Simulation summary

Crystal, Symmetry, System, experiment, Theory, Remark, Result
Tl2SnBr6, I4/m, -, -, r2SCAN+rVV10, -, energy above the hull (EAH) 0.0 meV atom⁻¹; atomisation energy per atom 2.79 eV per atom; density 5.94 g/cm^3; formation enthalpy with spin-orbit coupling -0.851 eV per atom
La₃Pd₃Ga₈, #71, -, -, r2SCAN meta-GGA, -, DOS at the Fermi level 0.42 per eV per atom
TiSiO4, P63mc, -, -, HSE06 hybrid DFT, -, formation energy -3.04 eV per atom
Cu₃TaTeSe₃, #160, -, -, r2SCAN meta-GGA, signs depend on the cell's orientation, electro-optical coefficient r33 -1.39 pm/V; electro-optical coefficient r13 0.79 pm/V; electro-optical coefficient r51 0.57 pm/V; electro-optical coefficient r22 0.20 pm/V
CaAl₂S₄ (calcium thioaluminate), #66, at 300 kelvin, -, r2SCAN meta-GGA, -, frequency ω at which the normalized cumulative κ_L of 100 nm grains reaches 50% 115 cm-1; frequency ω at which the normalized cumulative κ_L of 100 nm grains reaches 90% 341 cm-1
ordered Cs₀.₂₅Na₀.₇₅Li₃GeO₄, #87, p-type carriers, -, r2SCAN with spin–orbit coupling, -, (S²σ/τ)_max at T = 300 K 7.7 ×10¹⁰ W/(m K² s); (S²σ/τ)_max at T = 600 K 10 ×10¹⁰ W/(m K² s); (S²σ/τ)_max at T = 900 K 11 ×10¹⁰ W/(m K² s)
"LuMg (100) (Pm3̄m) on ZnGeAs₂ (100) (I4̄2d), coincidence cell 2", -, -, -, r2SCAN+rVV10 with HSE06 band edges, this method failed a lab check: a barrier's change between two metals on one substrate, electron Schottky barrier 0.487 eV; hole Schottky barrier 0.534 eV
LiPuAsO, P4/nmm, -, -, r2SCAN meta-GGA, -, Pu–O nearest-neighbor distance 2.31 Å; Li–As nearest-neighbor distance 2.58 Å
antipolar orthorhombic hafnium oxide, -, -, "a = 5.06, b = 10.017, c = 5.228 Å (diffraction, on the paper's own axes); HfO2 (phase not stated): density 10.2 g/cm³", HSE06 hybrid DFT, -, lattice parameter a 5.064 Å; b 10.03 Å; c 5.226 Å; density 10.54 g/cm^3; mean nearest-neighbour (NN) spacing 2.079 Å; smallest interatomic separation 2.045 Å
K₃VO₂S₂, #14, -, -, r2SCAN meta-GGA, -, sulfur 3p occupation number per atom 5.0; occupied S 3p band center relative to the valence band maximum -0.92 eV
Nb₂O₅ (niobium pentoxide), #51, -, Nb2O5 (C2/c): volume 11.91 Å³/atom (diffraction), r2SCAN meta-GGA, -, average volume per atom 12.5 Å³ per atom
CaY2In9, P4/mmm, -, -, r2SCAN meta-GGA, -, formation energy -0.49 eV per atom
Cs₂NaFeClF₅, #107, -, -, HSE06+BSE, -, ground-state direct-exciton binding energy 2.465 eV; optical gap (lowest bright exciton) 2.846 eV
half-Heusler MgCuSb, -, -, -, r2SCAN meta-GGA, -, plasma frequency 2.2 eV; ⟨v_F²⟩^(1/2) 0.58 ×10⁶ m/s; electronic density of states N(E_F) for both spin directions 0.11 per eV per atom; electron–phonon coupling constant λ 0.11; transport EPC parameter 0.11; phonon energy ħω where cumulative λ_tr(ω) reaches λ_tr/2 15 meV
FeCoB₂, #26, -, -, r2SCAN meta-GGA, -, bulk modulus B_0 278 GPa
InAl₈, #139, "(001) surface plane, film 8.0 angstroms in thickness", -, r2SCAN+SOC, -, E_surf 0.90 J/m2
TaCoRh₆, #123, -, -, DFT-LDA, -, magnetization M 0.33 Bohr magnetons per atom
SrIr₂Sb₂, #11, -, -, HSE06 hybrid DFT, -, calculated E_g^SOC 0.00 eV
Nb3Se4, P63/m, -, volume 21.48 Å³/atom (diffraction), GFN1-xTB (tight binding), -, average volume per atom 20.4 Å³ per atom
Cu₃PSe₃S, #8, "hydrogen at an interstitial site (Hᵢ), growth conditions giving the lowest defect formation energy", -, r2SCAN with HSE06 band edges, -, defect formation energy at the valence band maximum (q = +1) 1.20 eV; defect formation energy at the valence band maximum (q = 0) 2.09 eV; defect formation energy at the valence band maximum (q = -1) 2.21 eV
Ca₂Pt₄AuGe₃, #115, -, -, r2SCAN meta-GGA, -, average QTAIM atomic volume of Ca 13.4 Å³; average QTAIM atomic volume of Pt 23.6 Å³; average QTAIM atomic volume of Au 21.2 Å³; average QTAIM atomic volume of Ge 16.1 Å³
PdSe₂F, #20, -, -, HSE06 hybrid DFT, -, wavenumber of the lowest-lying optical phonon at the Brillouin zone centre (negative if imaginary) 57.40 cm-1
η-AuSn₄, #68, [001] axis strained uniaxially by +1.6%, -, HSE06 hybrid DFT, without LO-TO splitting, highest phonon wavenumber at q = 0 (without LO–TO splitting) 139 cm-1
Hg₂ZnTe₃, #9, lithium replacing zinc (LiZn), -, HSE06 hybrid DFT, -, acceptor level (0/-1) above E_v 0.01 eV; acceptor level (0/-1) below E_c 0.65 eV
FeCoAl₂, #51, -, -, r2SCAN meta-GGA, -, avg. Bader charge (Fe) -1.66 e; avg. Bader charge (Co) -2.03 e; avg. Bader charge (Al) 1.85 e
Ca₃SbBO₃, #194, at 300 kelvin, -, r2SCAN meta-GGA, -, median mean free path of heat-carrying phonons 23 nm; median group velocity v_g of the heat carriers 3.1 km s⁻¹; median τ of heat-carrying phonons 7.5 ps
LaSbF₈, #11, -, -, r2SCAN meta-GGA, -, V_zz at the La nucleus 11.8 ×10²¹ V/m²; La-site field-gradient asymmetry parameter 0.77; La quadrupolar coupling magnitude 58.6 MHz; highest nuclear quadrupole resonance frequency of lanthanum 11.8 MHz; V_zz at the Sb nucleus -6.00 ×10²¹ V/m²; Sb-site field-gradient asymmetry parameter 0.30
bilayer with WS₂ on top of WSeTe, -, -, -, r2SCAN+rVV10, -, binding energy E_b 17.91 meV/Å²; interlayer distance 3.717 Å; interface dipole Δ 0.086 eV
ordered RhSn₀.₅Si₀.₅, #59, -, -, r2SCAN meta-GGA, -, V_zz at the Rh nucleus 6.28 ×10²¹ V/m²; Rh-site field-gradient asymmetry parameter 0.87; V_zz at the Sn nucleus -10.9 ×10²¹ V/m²; Sn-site field-gradient asymmetry parameter 0.82; V_zz at the Si nucleus 2.40 ×10²¹ V/m²; Si-site field-gradient asymmetry parameter 0.33
CaAgAs, #189, -, -, r2SCAN with spin–orbit coupling, "The undoped crystal's own electrons and holes change the coefficient by 10 μV/K or more up to 10¹⁸ per cm³ at 300 K, up to 10¹⁹ at 600 K and up to 10¹⁹ at 900 K, and the second set's often at heavier doping and lower temperature too. Those values hang on the gap, and on giving electrons and holes the same relaxation time. r2SCAN usually makes a gap too narrow. HSE06 gives these bands a gap of 0.07 eV", n_i at 300 K 1.3e+18 per cm³; n_i at 600 K 6e+18 per cm³; n_i at 900 K 1.3e+19 per cm³
NaICl₂, #194, -, -, r2SCAN meta-GGA, -, mean high-frequency relative permittivity 3.102; static refractive index n(0) averaged over directions 1.761
Mg₁₄NiZn, #187, -, -, r2SCAN meta-GGA, -, interband part of Im ε(ω) at a photon energy of 0.5 eV 70; interband part of Im ε(ω) at a photon energy of 0.75 eV 62; interband part of Im ε(ω) at a photon energy of 1 eV 93; interband part of Im ε(ω) at a photon energy of 1.25 eV 58; interband part of Im ε(ω) at a photon energy of 1.5 eV 45; interband part of Im ε(ω) at a photon energy of 2 eV 18